Computed values

Compound	System	Theory	Volume per atom [A^3/atom]	experiment
body-centered cubic elemental lithium	-0.8% equibiaxial strain in (001)	LDA	18.8	unstrained Li (Im-3m): volume 21.63 Å³/atom (293 K, diffraction)